{"compound": "KVH2Cl8", "space_group": "P-1", "method": "r2SCAN+rVV10", "max. phonon frequency [1/cm]": 2598, "highest zone-centre LO frequency [1/cm]": 2598, "phonon band center [1/cm]": 316, "Debye temperature θD from the average phonon frequency [K]": 607, "largest phonon band gap [1/cm]": 2085, "ZPVE [meV per atom]": 58.9}
{"compound": "ZnGa4As4S", "space_group": "R3m", "system": "n-type conduction", "method": "HSE06 + spin-orbit coupling", "maximum S²σ/τ at 300 K [×10¹⁰ W/(m K² s)]": 7.4, "maximum S²σ/τ at 600 K [×10¹⁰ W/(m K² s)]": 28, "maximum S²σ/τ at 900 K [×10¹⁰ W/(m K² s)]": 60}
{"compound": "LaAg2In3", "space_group": "Immm", "method": "r²SCAN", "mean atomic volume [Å^3/atom]": 24.4}
{"compound": "orthorhombic ZnSnN2", "space_group": "Pna21", "method": "the study of doping limits (r2SCAN, against HSE06's band edges)", "p-type doping limit relative to the valence band maximum [eV]": 0.90, "n-type dopability limit below the conduction-band minimum (CBM) [eV]": -0.98, "max(n-type doping limit below CBM, p-type doping limit above VBM) [eV]": 0.90}
{"compound": "Ta2IrPd", "space_group": "P4/mmm", "method": "r²SCAN", "average QTAIM charge of Ta [e]": 1.10, "average QTAIM charge of Ir [e]": -1.27, "average QTAIM charge of Pd [e]": -0.93}
{"compound": "CrMoO4", "space_group": "I41md", "method": "r2SCAN+U", "magnetic Curie temperature [K]": 213, "molecular-field ordering temperature [K]": 301, "ΘCW [K]": 206, "width of the magnon spectrum [meV]": 181, "spin-wave stiffness coefficient [meV Å²]": 132, "micromagnetic exchange constant [pJ/m]": 3.3}
{"compound": "NaLuTe2", "space_group": "P-3m1", "method": "r2SCAN+rVV10", "mh* (ab plane) [m_e]": 0.33, "effective mass of holes in the c direction [m_e]": 3.5}
{"compound": "rhombohedral SmOF", "method": "r²SCAN", "average vibrational frequency of the samarium atoms [1/cm]": 148, "average vibrational frequency of the oxygen atoms [1/cm]": 420, "average vibrational frequency of the fluorine atoms [1/cm]": 276}
{"compound": "Au2HPS4", "space_group": "P1", "method": "r²SCAN", "total (electronic + ionic) dielectric constant": 5.5}
{"compound": "V6MnCo", "space_group": "Amm2", "method": "HISS", "calculated energy band gap [eV]": 0.00}
{"compound": "HfNbMnFe", "space_group": "P4mm", "method": "r²SCAN", "minimum Nb–Mn interatomic distance [angstrom]": 2.63, "minimum Nb–Fe interatomic distance [angstrom]": 2.65, "minimum Hf–Fe interatomic distance [angstrom]": 2.72}
{"compound": "Ba3P4O13", "space_group": "P1", "method": "r²SCAN", "mean atomic volume [Å^3/atom]": 15.3, "observed": "Ba3P4O13 (P-1): volume = 15.02 Å³/atom (293 K, diffraction)"}
{"compound": "SnSb2Se2Te2", "space_group": "Imm2", "method": "r²SCAN", "calculated energy band gap [eV]": 0.00}
{"compound": "LiAlSe2", "space_group": "Pna21", "method": "r²SCAN", "dimensionless Fröhlich coupling strength for electrons": 0.674, "conduction-band polaron binding energy [meV]": 33, "αh": 1.40, "h⁺ polaron binding energy [meV]": 70, "average ħω_LO [meV]": 49}
{"compound": "Sr2Ca(AsO4)2", "space_group": "R-3m", "method": "HSE", "calculated Eg (direct) [eV]": 6.23, "calculated band gap with SOC [eV]": 6.15}
{"compound": "InTe2Se", "space_group": "P21/m", "system": "(10-1) facet, terminated by TeSe over Te", "method": "r2SCAN+rVV10", "isotropic surface stress f (tensile positive) [N/m]": 0.5}
{"compound": "Ba4Cu3TiO9", "space_group": "Pm-3n", "method": "r2SCAN+U", "5p orbital population per Ba atom (occupied states)": 5.9, "band center ε_5p − E_VBM of occupied Ba states [eV]": -10.90, "3d orbital population per Cu atom (occupied states)": 9.3, "band center ε_3d − E_VBM of occupied Cu states [eV]": -4.11, "3d orbital population per Ti atom (occupied states)": 2.0, "band center ε_3d − E_VBM of occupied Ti states [eV]": -3.24}
{"compound": "BaTa2O6", "space_group": "P-31m", "system": "interstitial Ba", "method": "r2SCAN with HSE06 band edges", "remark": "further charges may be stable", "zero-phonon line for hole capture in charge state +1 [eV]": 4.79, "lattice relaxation energy for hole capture by the +1 charge state [eV]": 0.73, "average phonon energy for hole capture in charge state +1 [meV]": 68, "classical barrier for nonradiative hole capture in charge state +1 [eV]": 5.68, "emission maximum assuming radiative hole capture by a center of charge +1 [eV]": 4.06, "PL band width W(300 K) for hole capture by the +1 state [eV]": 0.56}
{"compound": "Sr4Sn5Ge2", "space_group": "P2/m", "method": "r²SCAN", "calculated energy band gap [eV]": 0.00}
{"compound": "SnTe3", "space_group": "P4/mmm", "method": "LDA", "mean atomic volume [Å^3/atom]": 30.3}
{"compound": "Ho2Ru3Ge5", "space_group": "Ibam", "method": "r²SCAN", "4p orbital population per Ge atom (occupied states)": 2.7, "centroid of the occupied Ge 4p PDOS (EF = 0) [eV]": -3.81}
{"compound": "PdHfF6", "space_group": "P-31c", "method": "r²SCAN", "stiffness coefficient c11 [GPa]": 46.2, "stiffness coefficient c12 [GPa]": 16.1, "stiffness coefficient c13 [GPa]": 29.9, "stiffness coefficient c33 [GPa]": 73.9, "stiffness coefficient c44 [GPa]": 39.1, "stiffness coefficient c15 [GPa]": -6.3}
{"compound": "Co2FeSn", "space_group": "P4/mmm", "method": "PET-OMat-S (machine-learned potential)", "lowest zone-center optical phonon frequency (negative if imaginary) [1/cm]": 110.7}
{"compound": "Fe2VGe", "space_group": "Fm-3m", "method": "r²SCAN", "minimum Fe–Ge interatomic distance [angstrom]": 2.49, "minimum Fe–V interatomic distance [angstrom]": 2.49}